Calculated properties

tetragonal MnFeSi2 (space group P4/mmm, no. 123) by PBEsol+DMFT -> Sommerfeld coefficient γ 10.448 mJ/(mol K²)
monoclinic NiIn2Te4 (space group C2, no. 5) by PBEsol+DMFT -> Sommerfeld coefficient γ 24.787 mJ/(mol K²)
hexagonal titanium monosulphide (TiS) (space group P-6m2, no. 187), (11-20) biaxial strain, ε = +1.6% by PBEsol+DMFT -> Sommerfeld coefficient γ 0.784 mJ/(mol K²)
triclinic ordered HfNbSe0.5S1.5Te2 (space group P1, no. 1) by PBEsol+DMFT -> Sommerfeld coefficient γ 8.388 mJ/(mol K²)
monoclinic CuAg2N (space group C2/m, no. 12), same cell size and shape as CuAg2O by PBEsol+DMFT -> Sommerfeld coefficient γ 1.492 mJ/(mol K²)
hexagonal iron germanium telluride (Fe3GeTe2) (space group P6_3/mmc, no. 194), two-dimensional crystal, layer count 2 by PBEsol+DMFT -> Sommerfeld coefficient γ 109.38 mJ/(mol K²)
cubic perovskite calcium ruthenium trioxide (CaRuO3) by PBEsol+DMFT -> Sommerfeld coefficient γ 37.525 mJ/(mol K²) [measured: CaRuO3 (Pnma): Sommerfeld coefficient 73 mJ/(mol K²) (from the specific heat)]
Ta2NbAl5 (space group I4/mmm) by PBEsol+DMFT -> Sommerfeld coefficient γ 5.824 mJ/(mol K²)
tetragonal Mg2TiGa (space group P4/mmm, no. 123) by PBEsol+DMFT -> Sommerfeld coefficient γ 8.028 mJ/(mol K²)
cubic CrRh3 (space group Pm-3m, no. 221) by PBEsol+DMFT -> Sommerfeld coefficient γ 36.244 mJ/(mol K²)
tetragonal LuRhIn5 (space group P4/mmm, no. 123) by PBEsol+DMFT -> Sommerfeld coefficient γ 5.348 mJ/(mol K²)
tetragonal Ni2AuCd (space group P4/mmm, no. 123) by PBEsol+DMFT -> Sommerfeld coefficient γ 14.568 mJ/(mol K²)
rhombohedral RuCo2Ni2 (space group R-3m, no. 166) by PBEsol+DMFT -> Sommerfeld coefficient γ 61.45 mJ/(mol K²)
HfCrIr6 (space group P4/mmm) by PBEsol+DMFT -> Sommerfeld coefficient γ 16.352 mJ/(mol K²)
cubic Ti3PtN (space group Pm-3m, no. 221), same cell size and shape as Cr3PtN by PBEsol+DMFT -> Sommerfeld coefficient γ 6.925 mJ/(mol K²)
hexagonal FeCoSi (space group P-62m, no. 189) by PBEsol+DMFT -> Sommerfeld coefficient γ 65.04 mJ/(mol K²)